Calculated properties

DFT-PBEsol predicts that MgTiTe2 in P-3m1, #164 has an enthalpy of formation of -0.65 eV/atom.

DFT-r2SCAN gives YGa3 in Pm-3m an enthalpy of formation of -0.54 eV/atom.

optB86b-vdW gives NaInBr3 in R-3 an enthalpy of formation of -1.05 eV/atom.

DFT-r2SCAN predicts that ordered AlP0.6As0.4 in R3m, #160 (remark: doubtful: it includes the strain energy of another functional's geometry) has an enthalpy of formation of -0.69 eV/atom.

optB86b-vdW gives Ti2TaC3 in P-3m1 an enthalpy of formation of -0.92 eV/atom.

PET-OMAD-S (machine-learned potential) predicts that zinc-blende magnesium selenide has an enthalpy of formation of -1.21 eV/atom. Experimentally, MgSe (rocksalt, Fm-3m) has a formation enthalpy of -272.3 kJ/mol (298 K).

PBE0 predicts that AgNbO3 in R-3 has an enthalpy of formation of -1.99 eV/atom.

SCAN predicts that Ta2VC3 in C2/m, #12 (C2/m ordered phase) (remark: doubtful: it includes the strain energy of another functional's geometry) has an enthalpy of formation of -0.57 eV/atom.

PET-OMat-S (machine-learned potential) gives TiWVC in P63mc, #186 an enthalpy of formation of -0.18 eV/atom.

DFT-r2SCAN gives CsRbYF5 in C2221, #20 an enthalpy of formation of -3.72 eV/atom.

DFT-r2SCAN predicts that Er3Cu3Sb4 in I-43d, #220 has an enthalpy of formation of -0.80 eV/atom.

DFT-r2SCAN gives Al(IO3)3 (aluminum iodate) in P63, #173 an enthalpy of formation of -0.86 eV/atom.

DFT-PBE predicts that NaZnSb in P63mc has an enthalpy of formation of -0.31 eV/atom.

DFT-PBEsol predicts that CsO3Cl in R3m, #160 has an enthalpy of formation of -0.87 eV/atom. In experiments on it, the formation enthalpy is -412 kJ/mol (at 298 K).

DFT-r2SCAN predicts that PrPt3Cd5 in Amm2, #38 has an enthalpy of formation of -0.52 eV/atom.

r2SCAN+U gives Ba3FeO5 in Fmmm an enthalpy of formation of -2.50 eV/atom.